DFT results

r²SCAN with spin–orbit coupling predicts that NaPaOSe2 (Cmcm, no. 63) has a valence spin splitting of 0.00 meV, a valence spin splitting coefficient α of 0.00 eV Å, a conduction spin splitting of 0.00 meV and a conduction spin splitting coefficient α of 0.00 eV Å.
r²SCAN+rVV10 shifted to the HSE06 gap gives IrSF (R3m) a refractive index at long wavelengths of 2.76, an electronic permittivity of 7.63, a refractive index at 589 nm of 3.01, a birefringence at long wavelengths of 0.760, a birefringence at 589 nm of 0.969 and an onset of direct absorption at 1 per μm of 3.31 eV.
r²SCAN with HSE06 band edges gives Si_Be in BaBe2Si2O7 (Pmn2_1, no. 31) (remark: further charges may be stable) an emission width at 300 K (hole capture at charge 0) of 1.06 eV.
In experiments on unstrained GeSe (Pnma), the band gap is 1.0 eV (single crystal, optical absorption). HSE06 gives GeSe (P3m1, no. 156) (lattice fixed to that of GeS) a calculated band gap of 0.0 eV.
r²SCAN+rVV10 predicts that Sr8Bi5Sb (I-4, no. 82) has a mean Bader basin volume (Sr) of 22.0 Å³, a mean Bader basin volume (Bi) of 56.2 Å³ and a mean Bader basin volume (Sb) of 54.8 Å³.
r2SCAN predicts that FrRbSnO3 (C2/c, no. 15) has a hole mass (along c) of 0.74 m_e and a hole mass (along b) of 34 m_e.
v2-sregTM predicts that ScGe3BiTe6 (R3m, no. 160) (at a pressure of 6 GPa) (remark: doubtful: the average over energy may be far from the value at the Fermi level itself, and can even change the other way) has a density of states within about 0.4 eV of the Fermi level of 0.272 states/eV per atom.
r2SCAN gives Ta2NbAu2 (I4/mmm, no. 139) a field gradient Vzz (Ta) of 5.16 ×10²¹ V/m², a field gradient's asymmetry (Ta) of 0.00, a quadrupole coupling size (Ta) of 395 MHz, a highest NQR line (Ta) of 84.7 MHz, a field gradient Vzz (Nb) of 7.01 ×10²¹ V/m² and a field gradient's asymmetry (Nb) of 0.00.